Measured properties

## Cl (Cmce, 8 atoms per cell, 100 K, diffraction)
Experimental results
unit cell volume: 227 Å³

## NaLaO2 (α-LiFeO2 type, I41/amd, Z = 4)
Experimental results
unit cell volume: 260 Å³

## CsHgCl3 (perovskite, Pm-3m, Z = 1)
Experimental results
unit cell volume: 161 Å³

## Hf3Mn2Ga6 (Pmmn, Z = 2, diffraction)
Experimental results
unit cell volume: 360 Å³

## NiSb (breithauptite, P63/mmc, Z = 2)
Experimental results
unit cell volume: 69 Å³

## Sn (α, Fd-3m, 8 atoms per cell)
Experimental results
unit cell volume: 270 Å³

## Rh3W (P63/mmc, Z = 2, diffraction)
Experimental results
unit cell volume: 112 Å³

## Au (cubic, Fm-3m, 4 atoms per cell, 300 K)
Experimental results
unit cell volume: 68 Å³

## SrC2 (I4/mmm, 6 atoms per cell, powder, diffraction)
Experimental results
unit cell volume: 114 Å³

## Ni3Sn (D0_19, P63/mmc, 8 atoms per cell, below 900 C form)
Experimental results
unit cell volume: 102 Å³

## SrAl2Pt3 (P6/mmm, 6 atoms per cell, 293 K, diffraction)
Experimental results
unit cell volume: 108 Å³

## NdGaO3 (Pna21, Z = 4, diffraction)
Experimental results
unit cell volume: 231 Å³

## Sr2CoCu2S2O2 (I4/mmm, 18 atoms per cell, diffraction)
Experimental results
unit cell volume: 282 Å³

## DyGa (Cmcm, Z = 4, diffraction)
Experimental results
unit cell volume: 192 Å³

## C (rhombohedral graphite, R-3m, hexagonal axes, 6 atoms per cell)
Experimental results
unit cell volume: 53 Å³

## Al3Pd5 (Pbam, Z = 2, diffraction)
Experimental results
unit cell volume: 224 Å³

## BaH4C4O6 (P212121, 60 atoms per cell, 293 K, diffraction)
Experimental results
unit cell volume: 620 Å³

## LiLa2MoO6 (P21/c, Z = 2, 295 K, diffraction)
Experimental results
unit cell volume: 251 Å³

## NiAl2O4 (spinel, Fd-3m, 56 atoms per cell, X-ray diffraction)
Experimental results
unit cell volume: 521 Å³

## CsPbI3 (Pnma, 20 atoms per cell, 295 K, diffraction)
Experimental results
unit cell volume: 949 Å³

## Sr5Nb5O16 (Pmn21, Z = 2, diffraction)
Experimental results
unit cell volume: 736 Å³

## CdIn2Se4 (tP7 defect sphalerite superstructure, P-42m, 7 atoms per cell)
Experimental results
unit cell volume: 197 Å³

## CaO (Fm-3m, 8 atoms per cell, 293 K, diffraction)
Experimental results
unit cell volume: 112 Å³

## AgBr (Fm-3m, Z = 4)
Experimental results
unit cell volume: 193 Å³

## KSrPO4 (Pnma, Z = 4, 293 K, diffraction)
Experimental results
unit cell volume: 394 Å³

## CsCu5S3 (P-421c, Z = 8, diffraction)
Experimental results
unit cell volume: 1350 Å³

## SrZnO2 (Pnma, 16 atoms per cell, diffraction)
Experimental results
unit cell volume: 222 Å³

## Cd3As2 (D5_9, P42/nmc, 40 atoms per cell)
Experimental results
unit cell volume: 1010 Å³

## SrYSi4N7 (hexagonal BaYbSi4N7 type, P63mc, Z = 2, powder XRD)
Experimental results
unit cell volume: 307 Å³

## Fe3S4 (R-3m, hexagonal axes, Z = 3, diffraction)
Experimental results
unit cell volume: 360 Å³

## GaAgTe2 (I-42d, Z = 4)
Experimental results
unit cell volume: 472 Å³

## LaTiO3 (orthorhombic perovskite, GdFeO3-type, Pnma, 20 atoms per cell, 8 K, Pbnm setting, high-resolution neutron powder diffraction)
Experimental results
unit cell volume: 249 Å³